Computed values

Measurements on TiN (Fm-3m) find a volume of 9.49 Å³/atom (diffraction) and a formation enthalpy of -338 kJ/mol (rock-salt (B1), 293 K). TiN (titanium nitride) (compare: elements) was studied in RPBE, where its RPBE equilibrium volume equals 9.76 Å^3/atom and its formation energy computed using the RPBE functional equals -1.522 eV/atom.
Experimentally, Al1 Cu1 (C2/m) has a volume of 14.03 Å³/atom (diffraction). Al1 Cu1 [P-6m2, hexagonal] was studied in r²SCAN, where its V/N equals 13 Å^3/atom.